| Crystal | Space group | Case | Method | Remark | Volume [Å³/atom] | lab value |
|---|---|---|---|---|---|---|
| Tl$_{3}$HSe$_{2}$O$_{8}$ | C2/m, No. 12 | - | r2SCAN meta-GGA | - | 16.8 | - |
| BaIn$_{2}$Ga$_{2}$ | I4/mmm, No. 139 | - | r2SCAN meta-GGA | - | 26.7 | - |
| MgCd$_{6}$Se$_{5}$Te$_{2}$ | R3m, No. 160 | - | PET-OMat-S (machine-learned potential) | - | 31.3 | - |
| BaW$_{2}$S$_{6}$ | C2/m, No. 12 | - | HISS+SOC | - | 24.9 | - |
| AgAl4 | R-3m | - | DFT (PBEsol) | - | 16.2 | - |
| GaAl$_{4}$N$_{2}$P$_{3}$ | R3m, No. 160 | biaxial ε$_{∥}$ = -0.8%, (10$\bar{1}$0) plane | BEEF-vdW | - | 16.6 | - |
| La$_{2}$Cu$_{3}$Ga$_{5}$ | P$\bar{4}$m2, No. 115 | - | r2SCAN meta-GGA | - | 18.9 | - |
| MnNi | Cmmm, No. 65 | - | DFT (PBEsol) | doubtful | 11.1 | MnNi (P4/mmm): volume 11.89 Å³/atom (diffraction) |
| WC-type MoN | P-6m2 | - | HSE06 hybrid DFT | - | 9.8 | MoN (P63mc): volume 10.01 Å³/atom (diffraction) |
| Co3O2F4 | P21/c | - | r²SCAN+rVV10 | - | 10.5 | - |
| Cu$_{3}$NS$_{4}$ | I$\bar{4}$2m, No. 121 | - | BEEF-vdW | - | 16.4 | - |
| Ir$_{8}$Pd | I4/mmm, No. 139 | - | r2SCAN meta-GGA | - | 14.3 | - |